At the r2SCAN meta-GGA level, BiLaS (P4/nmm, no. 129) shows an electrical resistivity along the a axis at 300 K of 9.9 μΩ cm and an electrical resistivity along the c axis at 300 K of 250 μΩ cm.
At the r2SCAN meta-GGA level, Zr$_{3}$O (R32, no. 155) shows an electrical resistivity along the a axis at 300 K of 150 μΩ cm and an electrical resistivity along the c axis at 300 K of 64 μΩ cm.
According to r2SCAN meta-GGA, TiGe (Pnma) has an electrical resistivity along the a axis at 300 K of 32 μΩ cm, an electrical resistivity along the b axis at 300 K of 30 μΩ cm and an electrical resistivity along the c axis at 300 K of 29 μΩ cm. In the lab, TiGe (Pnma) shows a resistivity of 152.2 μΩ cm (298 K).
According to DFT (PBEsol), Mn5Ge3 (P63/mcm) has an electrical resistivity along the a axis at 300 K of 110 μΩ cm and an electrical resistivity along the c axis at 300 K of 78 μΩ cm. As measured, it has a resistivity of 245 μΩ cm (single crystal, 320 K, PPMS resistivity).
According to PBEsol + SOC, SnAuCu (I4/mmm, no. 139) has an electrical resistivity along the a axis at 300 K of 9.4 μΩ cm and an electrical resistivity along the c axis at 300 K of 18 μΩ cm.
At the PBEsol + SOC level, Bi$_{2}$CoHf$_{6}$ (P$\bar{6}$2m, no. 189) shows an electrical resistivity along the a axis at 300 K of 180 μΩ cm and an electrical resistivity along the c axis at 300 K of 30 μΩ cm.
At the r2SCAN meta-GGA level, Ga$_{4}$Ti$_{2}$Zr (I4/mmm, no. 139) shows an electrical resistivity along the a axis at 300 K of 50 μΩ cm and an electrical resistivity along the c axis at 300 K of 22 μΩ cm.
At the PBEsol + SOC level, PtSi$_{2}$ (Pnnm, no. 58) shows an electrical resistivity along the a axis at 300 K of 33 μΩ cm, an electrical resistivity along the b axis at 300 K of 17 μΩ cm and an electrical resistivity along the c axis at 300 K of 49 μΩ cm.